1. orthorhombic PdF4 (space group Fdd2, no. 43), point defect Pd_i: HSE06 (remark: further charges may be stable) trap level E_t − E_v (2+/+) 1.26 eV, trap depth E_c − E_t (2+/+) 1.72 eV, trap level E_t − E_v (+/0) 1.94 eV, trap depth E_c − E_t (+/0) 1.03 eV
2. orthorhombic CuY2KS4 (space group Cmcm, no. 63): r²SCAN avg. on-site spring constant k of K 37 N/m, avg. on-site spring constant k of Y 132 N/m, avg. on-site spring constant k of Cu 64 N/m, avg. on-site spring constant k of S 112 N/m
3. trigonal TaSrAsO6 (space group P312, no. 149): r²SCAN largest component of the Pockels tensor 4.03 pm/V, (n³r)_max 31.5 pm/V, maximum electro-optic figure of merit n³r/ε (ε along the field) 2.14 pm/V
4. PbSe(100) with a WC(10-10) overlayer: r2SCAN+rVV10 minimum interfacial distance 1.97 angstrom, interface dipole potential step ΔV 1.10 eV
5. KRhUS3 (space group Cmcm): r²SCAN magnitude of m_s(Rh) with SOC 0.17 Bohr magnetons, magnitude of m_s(U) with SOC 1.15 Bohr magnetons, spin contribution to the total magnetic moment with SOC 0.94 μB per formula unit
6. tetragonal CaGeN (space group P4/nmm, no. 129), +2% uniaxial strain along [001]: r²SCAN mean transverse strain ε_trans -0.371 %
7. orthorhombic ordered Ba0.75Ca0.25S (space group Cmmm, no. 65): PET-OMAD-S (machine-learned potential) lowest optical-branch frequency at the BZ center (negative for an imaginary mode) 60.43 cm^-1, isotropic average of the lattice thermal conductivity tensor at 300 K 2.933 W/m·K, orientation-averaged phonon thermal conductivity at 300 K for isotopically pure material 2.942 W/m·K
8. Zr2Gd2O7 pyrochlore: HSE06 atomic volume 13.4 A^3/atom
9. tetragonal Fe5Ta4Sc (space group P4/mmm, no. 123): r²SCAN fractional change in magnetic moment per fractional change in volume 2.26, bulk modulus 173 GPa
10. Ba3SnO(100)/NaCl(100) contact: r2SCAN+rVV10 with HSE06 band edges (remark: this method failed a lab check: a barrier's change between two metals on one substrate) electron injection barrier 0.864 eV, hole injection barrier 5.82 eV
11. monoclinic TaNa5O5 (space group C2/c, no. 15), at 600 K: r²SCAN phonon thermal conductivity along the a axis 2.0 W/m·K, lattice contribution to the b-axis thermal conductivity 1.6 W/m·K, lattice thermal conductivity along [001] 1.8 W/m·K
12. CaSO4 (space group I41/a): r²SCAN V_zz(Ca) -0.028 ×10²¹ V/m², Ca-site field-gradient asymmetry parameter 0.00, absolute value of eQV_zz/h at the calcium nucleus 0.027 MHz, highest zero-field quadrupole resonance frequency of the Ca nuclei 0.006 MHz, V_zz(S) 0.41 ×10²¹ V/m², S-site field-gradient asymmetry parameter 0.00
13. orthorhombic Hf2LaNaO6 (space group Imm2, no. 44), point defect Nb_Hf, 1 in 8: r²SCAN unit cell dimension a 5.769 angstrom, b 8.005 angstrom, lattice constant c 5.717 angstrom, avg. dopant–NN distance (6 neighbors) 2.049 angstrom, change in average atomic volume -0.522 %
14. aragonite CaCO3 (space group Pnma, no. 62): revPBE+D3 atomic volume 11.4 A^3/atom [measured: volume 11.35 Å³/atom (diffraction)]
15. OsO2 deposited on 3C-SiC(100): r²SCAN interface energy E_int -2.69 J/m2
16. La2Pd3Zn5 (space group Ibam): r²SCAN real part of the dielectric constant at a wavelength of 633 nm -9.5, optical dielectric constant (imaginary part, 633 nm) 14
17. tetragonal Ga3MgLa (space group I-4m2, no. 119): r²SCAN V_zz(La) 7.68 ×10²¹ V/m², La-site field-gradient asymmetry parameter 0.00, absolute value of eQV_zz/h at the lanthanum nucleus 38.2 MHz, highest zero-field quadrupole resonance frequency of the La nuclei 8.20 MHz, V_zz(Mg) -1.41 ×10²¹ V/m², Mg-site field-gradient asymmetry parameter 0.00
18. orthorhombic GaNbSi (space group Cmcm, no. 63): r²SCAN plasma energy 3.33 eV, rms Fermi velocity ⟨v_F²⟩^(1/2) 5.51 ×10⁵ m/s, ρ_0λ product 25.2 ×10⁻¹⁶ Ω m², plasma frequency along the direction where it is lowest 2.58 eV, largest principal plasma frequency 4.16 eV, ρ_0λ along the best axis 16.6 ×10⁻¹⁶ Ω m²
19. cubic Pt7Co (space group Fm-3m, no. 225): PBEsol+DMFT max. long-lived d moment (PM state) 1.910 Bohr magnetons, largest instantaneous d-shell magnetic moment 2.014 Bohr magnetons
20. monoclinic PaCu2Na2Se4 (space group C2/m, no. 12): r²SCAN net spin moment 0.00 μB/atom
21. tetragonal Ni7SbP2 (space group I4/mmm, no. 139): r²SCAN plasma energy 4.35 eV, rms Fermi velocity ⟨v_F²⟩^(1/2) 3.78 ×10⁵ m/s, ρ_0λ product 10.6 ×10⁻¹⁶ Ω m², plasma frequency along the direction where it is lowest 2.84 eV, largest principal plasma frequency 4.93 eV, ρ_0λ along the best axis 8.08 ×10⁻¹⁶ Ω m²
22. rhombohedral BiRu3Ti2Sb (space group R3m, no. 160), 1 + 1 superlattice: r²SCAN hole eff. mass (directional harmonic avg.) 0.593 m0
23. tetragonal Pd3Ti2Mg (space group P4/mmm, no. 123): r²SCAN antiferromagnetic ordering temperature 122 K, mean-field estimate of the ordering temperature 292 K, Θ_CW 266 K, spin-wave bandwidth 484 meV
24. HfS2/PtTeSe heterobilayer: r2SCAN+rVV10 with HSE06 band edges conduction-band offset (top layer minus the bottom layer) -0.316 eV